When SrSiF₆ (R3̄m, no. 166) is calculated with GW (G₀W₀@r²SCAN), the calculated least direct gap is 12.84 eV, the quasiparticle weight at valence top is 0.83, the quasiparticle weight at conduction bottom is 0.90, the calculated band gap with spin-orbit coupling is 12.84 eV and the calculated least direct gap with spin-orbit coupling is 12.84 eV.
We ran r²SCAN+U+rVV10 on ZnMn2Br6 (C2/c) and found that its calculated least direct gap is 3.48 eV.
When Na3Bi2NpS6 (C2/m) is calculated with r2SCAN meta-GGA, the calculated least direct gap is 1.24 eV and the calculated band gap with spin-orbit coupling is 0.52 eV.
We ran HSE06 hybrid DFT on Sm₃(BO₃)S₃ (P1̄, no. 2) (remark: 4f levels left out) and found that its calculated least direct gap is 2.37 eV.
When MgCr₂O₄ (Fd3̄m, no. 227) is calculated with DFT (PBEsol), the calculated least direct gap is 1.65 eV. In experiments on MgCr2O4 (Fd-3m), the optical gap is 1.95 eV (nanostructure, diffuse reflectance).
We ran HSE06 hybrid DFT on Sc3PS3 (Pm-3m) and found that its calculated least direct gap is 0.48 eV.
When C₇H₆O₂ (P2₁/c, no. 14) is calculated with HSE06 hybrid DFT, the calculated least direct gap is 3.92 eV and the calculated band gap with spin-orbit coupling is 3.89 eV.
We ran HSE06 hybrid DFT on AgMg₃Cl₈ (C2/m, no. 12) and found that its calculated least direct gap is 1.44 eV.
We ran HSE06 hybrid DFT on MnH₂I₅ (P1, no. 1) and found that its calculated least direct gap is 0.91 eV.
When Rb3ScSb2 (Ibam) is calculated with HSE06 hybrid DFT, the calculated least direct gap is 1.43 eV, the calculated band gap with spin-orbit coupling is 1.41 eV and the calculated least direct gap with spin-orbit coupling is 1.41 eV.
We ran HSE06 hybrid DFT on PbZnUO₅ (C2/c, no. 15) and found that its calculated least direct gap is 3.61 eV, its calculated band gap with spin-orbit coupling is 3.34 eV and its calculated least direct gap with spin-orbit coupling is 3.41 eV.
When RbOsF₈ (P4/nmm, no. 129) is calculated with HSE06 hybrid DFT, the calculated least direct gap is 2.89 eV.
We ran PBE+D3 on vacancy-ordered double perovskite Cs₂TeBr₆ (Fm3̄m, no. 225) and found that its calculated least direct gap is 2.22 eV.
We ran HSE06 hybrid DFT on Rb3Li4Mg4H5F10 (Amm2) and found that its calculated least direct gap is 6.43 eV and its calculated band gap with spin-orbit coupling is 6.40 eV.
When LaIr₂O₆ (P3̄1m, no. 162) is calculated with HSE06 hybrid DFT, the calculated least direct gap is 0.81 eV.
We ran HSE06 hybrid DFT on AlAm3O6 (Cmc21) and found that its calculated least direct gap is 2.77 eV.